tetragonal Pb2CsF5 (I4/mmm), (100)-oriented surface, 11.8 Å film by LDA (remark: doubtful: the cell's symmetry or starting geometry may have kept it from a lower structure) => calculated lowest direct band-gap energy E_dir 3.332 eV
triclinic C20H14N2O2 (P-1) by HISS => calculated lowest direct band-gap energy E_dir 2.952 eV
layered RhLiO2 (R-3m), (11-20)-oriented surface, 6.1 Å film by HSE06 => calculated lowest direct band-gap energy E_dir 1.318 eV
SnGeO3 (P-31m) by rev-vdW-DF2 => calculated lowest direct band-gap energy E_dir 1.129 eV
trigonal Al2InP3 (P3m1), -0.5% biaxial strain in the (0001) plane by HSE06 => calculated lowest direct band-gap energy E_dir 2.775 eV
monoclinic Ag6RbCsTe4 (C2/m) by r2SCAN => calculated lowest direct band-gap energy E_dir 2.302 eV
rhombohedral Ga2In3PSb4 (R3m), (11-20)-oriented surface, 4.4 Å film by HSEsol => calculated lowest direct band-gap energy E_dir 1.939 eV
monoclinic Sr6As3P (Cm) by r2SCAN0 => calculated lowest direct band-gap energy E_dir 2.349 eV
orthorhombic Ga2B3P5 (Imm2) by TASK => calculated lowest direct band-gap energy E_dir 0.714 eV
tetragonal HfGeO4 (I-4m2), on the lattice of HfSnO4 by revTPSS => calculated lowest direct band-gap energy E_dir 2.476 eV
chalcopyrite MgSiAs2, +0.8% biaxial strain in the (100) plane by PBEsol => calculated lowest direct band-gap energy E_dir 1.105 eV; vs lab value: unstrained MgSiAs2 (I-42d): optical gap = 1.83 eV (at an unstated temperature)
tetragonal Ca2SSe (P4/mmm) by optB88-vdW => calculated lowest direct band-gap energy E_dir 2.346 eV
tetragonal GaYN2 (P-4m2) by CAM-B3LYP => calculated lowest direct band-gap energy E_dir 5.872 eV
monoclinic SnCdSiO5 (C2/c), -2.4% uniaxial strain along [001] by HSEsol => calculated lowest direct band-gap energy E_dir 4.164 eV
orthorhombic Cs2Sb (Pnma), (100)-oriented surface, 16.0 Å film by HSE06 => calculated lowest direct band-gap energy E_dir 0.320 eV
Zn4S3Te (R3m) by PBE0 => calculated lowest direct band-gap energy E_dir 1.813 eV
rhombohedral Sn3HfS7Se (R3m), -0.8% biaxial strain in the (0001) plane by HSE06 => calculated lowest direct band-gap energy E_dir 1.598 eV, hole eff. mass (directional harmonic avg.) 0.942 m₀, E_strain 1.080 meV/atom, average in-plane stress (σxx + σyy)/2 (tensile > 0) -0.821 GPa
LiBiS2 (R-3m) by DD-r2SCANH => calculated lowest direct band-gap energy E_dir 2.209 eV
rhombohedral Sn3TiS7Se (R3m) by B1WC => calculated lowest direct band-gap energy E_dir 1.425 eV
orthorhombic CdPbSe2 (Pmc21) by MGGAC => calculated lowest direct band-gap energy E_dir 2.418 eV
cubic Mg3NSb (Pm-3m), at 6 GPa by GW (G0W0 from PBE) => calculated lowest direct band-gap energy E_dir 1.383 eV; vs lab value: Mg3NSb (Pm-3m): smallest direct gap = 1.3 eV (film, 295 K, optical absorption onset)
Ag3NO3Se (R3c), +1.5% uniaxial strain along [1-100], other dimensions held by HSE06 => calculated lowest direct band-gap energy E_dir 2.005 eV
trigonal CaSrNI (P-3m1) by r2SCAN+SOC => calculated lowest direct band-gap energy E_dir 2.430 eV
rhombohedral GaAlSSe2 (R3m) by HSE06+D3 => calculated lowest direct band-gap energy E_dir 2.648 eV
rhombohedral PbSnSr8O12 (R-3), +2% uniaxial strain along [11-20], other dimensions held by PBEsol => calculated lowest direct band-gap energy E_dir 2.400 eV
wurtzite-stannite Cu2ZnGeS4 (Pmn21), +1.6% uniaxial strain along [010], other dimensions held by r2SCAN+rVV10 => calculated lowest direct band-gap energy E_dir 0.842 eV; vs lab value: unstrained Cu2ZnGeS4 (Pmn21): smallest direct gap = 2.38 eV (300 K, electrolyte electroreflectance)
rhombohedral CdPb4S3Se2 (R3m), +1.5% biaxial strain in the (11-20) plane, other dimensions held by AM05 => calculated lowest direct band-gap energy E_dir 0.847 eV
tetragonal AlAuSe2 (P-4m2) by HSE06 => calculated lowest direct band-gap energy E_dir 0.699 eV
monoclinic K2Te5 (C2/m) by SCAN => calculated lowest direct band-gap energy E_dir 0.539 eV
tetragonal GaIn2P3 (I-4m2), -1.5% biaxial strain in the (001) plane by SCAN => calculated lowest direct band-gap energy E_dir 1.190 eV
AlAs, +1.5% biaxial strain in the (110) plane by HISS => calculated lowest direct band-gap energy E_dir 3.020 eV; vs lab value: unstrained AlAs (F-43m): smallest direct gap = 3.13 eV
MgMoN2 (P63/mmc), +2% uniaxial strain along [0001] by r2SCAN+SOC => calculated lowest direct band-gap energy E_dir 1.822 eV